DFT results

Within r²SCAN, NbMo$_{3}$ [Cmmm] is found to have a mean atomic volume of 16.2 A^3/atom.
In experiments on RbAuO2 (Cmcm), the volume is 20.89 Å³/atom (diffraction). RbAuO$_{2}$ [Cmcm] was studied in r²SCAN, where its mean atomic volume equals 21.7 A^3/atom.
Within r²SCAN, RbLu$_{2}$F$_{7}$ [Cccm] is found to have a density of 5.73 g/cm³, an energy relative to competing phases of 28 meV atom⁻¹ and a cohesive energy of 5.68 eV per atom.
Within PET-MAD-S 1.6+D3(BJ) (machine-learned potential), CsK$_{2}$Bi [Fm$\bar{3}$m] is found to have a mean atomic volume of 40.1 A^3/atom.
Experiment gives ScMnSi (Fe2P type, P-62m) a density of 4.44 g/cm³ (X-ray density, X-ray diffraction). ScMnSi [P$\bar{6}$2m] (nonmagnetic calculation) was studied in r²SCAN, where its density equals 4.84 g/cm³, its cohesive energy equals 4.35 eV per atom and its DOS at E$_{F}$ equals 1.20 per eV per atom.
Within DFT-LDA, an ultrathin sheet of InGaSeTe [R3m] (2-layer) is found to have a cleavage energy E$_{cl}$ of 0.18 J/m².
Li$_{4}$MoO$_{5}$ [Cc] was studied in at 0 K, r²SCAN, where its largest clamped electro-optic coefficient equals 13.88 pm/V, its maximum clamped electro-optic figure of merit n³r equals 113.3 pm/V and its highest ratio of constant-strain n³r to relative permittivity along the field equals 4.99 pm/V.
Rb$_{3}$Nb$_{3}$O$_{6}$(BO$_{3}$)$_{2}$ [P31m] was studied in HSE, where its calculated band gap E$_{g}$ equals 4.05 eV.